Computed values

Task: estimate the HSE06+D3(BJ) result for WSI4 in P-1, triclinic (remark: doubtful).
Answer: electron band mass 2.08 m₀

Q: What does a hybrid's calculation of manganese's light (HSE06 ΔSCF on r²SCAN+U's structure, scaled to measurement) give for MgSeO3 in Pnma?
A: The photon energy of Mn(II) emission is 1.805 eV.

Q: What does r²SCAN+U+rVV10 give for a (20-1)-oriented Zr4VO8 surface in C2, monoclinic?
A: The γ_surf is 0.7 J/m^2.

Q: What does DFT (r2SCAN) give for Ti2Cu3Al in P63/mmc, hexagonal?
A: The principal EFG component Vzz at the Ti site is 0.17 ×10²¹ V/m², the Ti-site field-gradient asymmetry parameter is 0.00, the Ti quadrupolar coupling constant CQ (absolute value) is 1.03 MHz, the Ti NQR frequency ν_NQR (highest line) is 0.221 MHz, the principal EFG component Vzz at the Cu site is 0.89 ×10²¹ V/m² and the Cu-site field-gradient asymmetry parameter is 0.43.

Task: estimate the hybrid DFT (HSE06) result for La2AsBi in R-3m, rhombohedral.
Answer: bulk modulus K 60 GPa

Q: What does r²SCAN+rVV10 give for Ba8Rh3O in R-3m, rhombohedral?
A: The bulk modulus B is 13.6 GPa.

Q: What does DFT (r2SCAN) give for Li3GaSiO5 in Pna21, orthorhombic (absolute temperature 300 K)?
A: The third-order force as a percentage of the second-order force for classical thermal displacements is 16, the percentage contribution of four-phonon processes to the scattering of heat-carrying phonons is 4 and the percentage contribution of tunneling to thermal conductivity is 4.

Task: estimate the DFT (r2SCAN) result for K6MgO4 in P63mc, hexagonal.
Answer: K-projected ⟨ωph⟩ 138 cm^-1, Mg-projected ⟨ωph⟩ 343 cm^-1 and O-projected ⟨ωph⟩ 287 cm^-1

Q: What does SevenNet-l3i5 (machine-learned potential) give for Mo4WAl in C2/m, monoclinic (+2% (001) biaxial strain, out-of-plane dimension fixed)?
A: The strain-induced change in total energy is 19.06 meV/atom and the average in-plane stress (tensile positive) is 9.146 GPa.

Task: estimate the DFT (r2SCAN) result for Ag4MnGe2S7 in Cc, monoclinic.
Answer: atomic volume 22 Å^3/atom

Q: What does DFT (r2SCAN) give for Cu5MoO4 in P-1, triclinic?
A: The atomic volume is 12 Å^3/atom.

Task: estimate the DFT (r2SCAN) result for a (010)-oriented Cu2CdSnSe2S2 surface in Fmm2, orthorhombic (S-terminated, with 2 Cu beneath, from the bulk band edges).
Answer: surface electron affinity 5.5 eV